DFT results

| crystal | space group | system | functional | remark | result | expt. |
|---|---|---|---|---|---|---|
| tetragonal MnZnS2 | P-4m2 | in the MnZnSe2 lattice | r²SCAN | - | maximum atom-resolved spin moment 4.133 μB | - |
| monoclinic CaCuF6 | C2/m | - | HSE | - | maximum atom-resolved spin moment 0.543 μB | - |
| orthorhombic Fr3MnO4 | Imm2 | - | GGA-PBEsol | - | maximum atom-resolved spin moment 1.448 μB | - |
| monoclinic Mg5VO6 | C2/m | - | mBEEF | - | maximum atom-resolved spin moment 2.667 μB | - |
| trigonal MnPdPtO6 | P-31c | AFM stacking of FM (0001) layers | rev-vdW-DF2 | - | maximum atom-resolved spin moment 2.739 μB; energy relative to the FM-initialized state 0.48 meV per Mn atom | - |
| CrPt2In | P4/mmm | -2.4% biaxial strain in the (001) plane | WC | - | maximum atom-resolved spin moment 3.679 μB | - |
| MgCN2 | R-3m | Ge substituting for N, 1 in 32 | r²SCAN | doubtful | maximum atom-resolved spin moment 0.093 μB | - |
| monoclinic Ba2V3O9 | P2_1 | biaxial ε∥ = +1%, (001) plane | r²SCAN+rVV10 | - | maximum atom-resolved spin moment 0.767 μB; elastic strain energy 1.131 meV/atom; mean in-plane normal stress in the tension-positive convention 1.250 GPa | - |
| rhombohedral vanadium disulfide | R3m | -3.6% [1-100] uniaxial strain | HSE06+D3(BJ) | - | maximum atom-resolved spin moment 0.999 μB; elastic strain energy 12.63 meV/atom; uniaxial stress (tension positive) -6.919 GPa | - |
| V3SnO8 | P1 | - | SOGGA | - | maximum atom-resolved spin moment 1.147 μB | - |
| CdLa2MnO6 | R-3 | - | DD-RSH-CAM | - | maximum atom-resolved spin moment 2.977 μB | - |
| triclinic C10H24Cu2N4O8 | P-1 | 0.5 GPa | PBEsol+U+SOC | not the ground state | maximum atom-resolved spin moment 0.665 μB; magnitude of the largest atomic orbital magnetic moment 0.075 μB | - |
| Cs2MoF5 | P4/mmm | - | HSE | - | maximum atom-resolved spin moment 2.582 μB | - |
| monoclinic bis(hydrazine)manganese(II) chloride | C2/m | - | SCAN+rVV10 | - | maximum atom-resolved spin moment 4.530 μB | - |
| trigonal LiRuF6 | P312 | biaxial ε∥ = +1.2%, (0001) plane | GGA-PBEsol | - | maximum atom-resolved spin moment 1.716 μB; elastic strain energy 0.575 meV/atom; mean in-plane normal stress in the tension-positive convention 0.616 GPa | - |
| triclinic CrBr2Cl | P1 | - | r²SCAN+rVV10 | - | maximum atom-resolved spin moment 2.876 μB | - |
| monoclinic Sr2UCu2S5 | C2/m | +3% [001]/[010] shear strain | GGA-PBEsol | - | maximum atom-resolved spin moment 1.948 μB; elastic strain energy 1.816 meV/atom; shearing stress 0.927 GPa | - |
| triclinic MnPtSe4 | P-1 | - | HSE | - | maximum atom-resolved spin moment 3.793 μB | - |
| rhombohedral LiFeHfSnO6 | R3 | in the LiFeHfTiO6 lattice | HSE | - | maximum atom-resolved spin moment 4.165 μB | - |
| orthorhombic Ca2MnO3 | Immm | - | HSE | - | maximum atom-resolved spin moment 4.548 μB; optical transition energy (median) 10.80 eV | - |
| rhombohedral NaHoO2 | R-3m | - | HSE | - | maximum atom-resolved spin moment 3.939 μB | - |
| orthorhombic RbNaMnF5 | Pmmm | - | HSE | - | maximum atom-resolved spin moment 3.763 μB | - |
| trigonal Mn2RuC6As6 | P-31m | - | revTPSS | - | maximum atom-resolved spin moment 4.159 μB | - |
| Cs2ReF6 | P-3m1 | +1.5% biaxial strain in the (0001) plane | OFR2 | - | maximum atom-resolved spin moment 2.508 μB | - |
| cubic NaRhF6 | Fm-3m | (001) surface plane, film thickness 12.5 Å | r²SCAN+rVV10 | - | maximum atom-resolved spin moment 1.116 μB | - |
| NpF3 | P63/m | - | WC | - | maximum atom-resolved spin moment 3.762 μB | - |
| tetragonal AgTlCoCl4 | I-4 | moments aligned ↑↑↓ | HSE | - | maximum atom-resolved spin moment 2.618 μB; energy relative to the state initialized with parallel spins 0.332 meV per Co atom | - |
| tetragonal La2Mn2O3Se2 | I4/mmm | - | optB86b-vdW | - | maximum atom-resolved spin moment 4.117 μB | ordered moment = 4.5 μB (tetragonal layered, for Mn, neutron powder diffraction) |
| VSe2 | R3m | - | MGGAC | - | maximum atom-resolved spin moment 1.164 μB | - |
| orthorhombic TbOF | Cmme | - | PBEsol+U | - | maximum atom-resolved spin moment 5.885 μB | - |
| rhombohedral nickel carbodiimide | R-3m | - | GAM | - | maximum atom-resolved spin moment 1.290 μB | - |
| cubic Cr4PdAlS8 | F-43m | ↑↑↓↓ spin order | MVS | - | maximum atom-resolved spin moment 2.967 μB | - |